## MnPt5 in P4/mmm
r²SCAN results
remark: metallic, and in good metals electrons carry most of the heat
B/G: 3.33
speed of longitudinal sound waves: 4.18 km/s
transverse sound velocity: 1.93 km/s
average speed of sound: 2.18 km/s
Debye temp.: 263 K
κph,min: 0.73 W/m-K

## TlCdF3 in R3c
r²SCAN results
average Bader charge of Tl: 0.89 e
average Bader charge of Cd: 1.50 e
average Bader charge of F: -0.79 e

## FeNi5 in C2/m
r²SCAN results
magnetic moment: 1.05 μB per atom

## hexagonal Li3P in P63/mmc
r²SCAN results
compression modulus: 41 GPa
experiment: bulk modulus = 30 GPa (hexagonal Na3As-type, powder, 300 K, XRD pressure-volume data)

## Mg2MnHfO6 in R3
r2SCAN+U results
Mg RMS displacement per axis at 298 K: 0.070 angstrom
Mn RMS displacement per axis at 298 K: 0.051 angstrom
Hf RMS displacement per axis at 298 K: 0.055 angstrom
O RMS displacement per axis at 298 K: 0.068 angstrom

## FeCu4S4 in I-42m, +3% uniaxial strain along [001]
r²SCAN results
unit-cell edge length a: 5.276 angstrom
length of lattice vector c: 10.85 angstrom
crystallographic density Dx: 4.822 g cm⁻³
mean NN distance: 2.297 angstrom
shortest S–neighbor distance in the first coordination shell: 2.292 angstrom
maximum distance from S to its first-shell neighbors: 2.313 angstrom

## CrRh2 in Cmcm
r²SCAN results
avg. Bader vol. (Cr): 10.0 Å³
avg. Bader vol. (Rh): 15.3 Å³

## wurtzite GaN in P63mc, Ca on Ga's site next to Ca on Ga's site
r²SCAN results
binding energy (Ca_Ga′ + Ca_Ga^× -> (Ca_Ga-Ca_Ga)′, energy released on pairing): 0.05 eV
binding energy (Ca_Ga′ + Ca_Ga′ -> (Ca_Ga-Ca_Ga)′′, energy released on pairing): -0.57 eV

## Rb2Sn2O3 in I213
r2SCAN+rVV10 results
magnetic moment: 0.00 μB per atom

## CsBr(11-20) slab in P63/mmc, 12.4 Å film
PBEsol+SOC results
surface electron affinity χ: 1.43 eV

## TiVW14 in Cmmm
r²SCAN results
plasma energy: 5.85 eV
rms Fermi velocity ⟨v_F²⟩^(1/2): 7.49 ×10⁵ m/s
interconnect figure of merit ρλ: 12.0 ×10⁻¹⁶ Ω m²
lowest Drude plasma frequency: 5.76 eV
maximum plasma frequency: 5.90 eV
resistivity–mean free path product along the best axis: 11.7 ×10⁻¹⁶ Ω m²

## Hf3RhIr2 in P4/mmm
r²SCAN results
avg. Bader vol. (Hf): 12.7 Å³
avg. Bader vol. (Rh): 20.7 Å³
avg. Bader vol. (Ir): 22.6 Å³

## ordered GeSe0.75S0.25 in P-1, Ti incorporated on the Ge sublattice (Ti_Ge), site 2i at 0.24 0.62 0.62
HSE results
remark: further charges may be stable
full width at half maximum of the emission band at 300 K for electron capture at charge +1: 0.25 eV

## CaSe2 in Pa-3
r²SCAN results
magnetic moment: 0.00 μB per atom

## defect pyrochlore KTaO3
r²SCAN results
mean atomic volume: 14.8 A^3/atom
experiment: KTaO3 (Pm-3m): volume = 12.69 Å³/atom (298 K, diffraction)

## Ba2SrSc2O6 in I4/mmm, p-type conduction
r2SCAN+SOC results
S at carrier concentration 1e+18 cm⁻³ and T = 900 K: 701 uV/K
S at carrier concentration 1e+19 cm⁻³ and T = 900 K: 503 uV/K
S at carrier concentration 1e+20 cm⁻³ and T = 900 K: 308 uV/K
S at carrier concentration 1e+21 cm⁻³ and T = 900 K: 144 uV/K

## TiSn9O20 in C2/m, holes
r2SCAN+SOC results
maximum S²σ/τ at 300 K: 4.9 ×10¹⁰ W/(m K² s)
maximum S²σ/τ at 600 K: 11 ×10¹⁰ W/(m K² s)
maximum S²σ/τ at 900 K: 15 ×10¹⁰ W/(m K² s)

## SrLaGaS4 in P21/m
r2SCAN+rVV10 results
remark: elastically unstable
crystallographic density Dx: 4.14 g cm⁻³

## CrTaC2 in P4/mmm
v2-sregTM results
magnetic moment: 0.58 μB per atom

## In2CrO3 in P-1
r2SCAN+U results
crystallographic density Dx: 6.28 g cm⁻³
energy relative to the most stable decomposition products: 63 meV/atom
DOS at the Fermi level: 0.07 per eV per atom

## Fe4Ni5 in I4/mmm
r²SCAN results
dNN(Fe–Ni): 2.46 angstrom

## SrHfF6 in Fm-3m
r2SCAN shifted to the HSE06 gap results
lowest photon energy with direct absorption coefficient α_dir ≥ 10 μm⁻¹: 10.23 eV
α at 589 nm (direct transitions only): 0.00 per μm
theoretical maximum power conversion efficiency of a 0.5 μm thick solar cell from direct absorption: 0.0 %

## monoclinic TiS3 (001) on monoclinic As2Se3 (010)
r2SCAN+rVV10 with HSE06 band edges results
valence band discontinuity ΔEv (positive if higher in the film): -0.26 eV
conduction band discontinuity ΔEc (positive if higher in the film): -1.13 eV

## ordered Cd0.2Zn0.8Se in R3m, conduction-band electrons
r2SCAN+SOC results
S at carrier concentration 1e+18 cm⁻³ and T = 300 K: -226 uV/K
S at carrier concentration 1e+19 cm⁻³ and T = 300 K: -78 uV/K
S at carrier concentration 1e+20 cm⁻³ and T = 300 K: -22 uV/K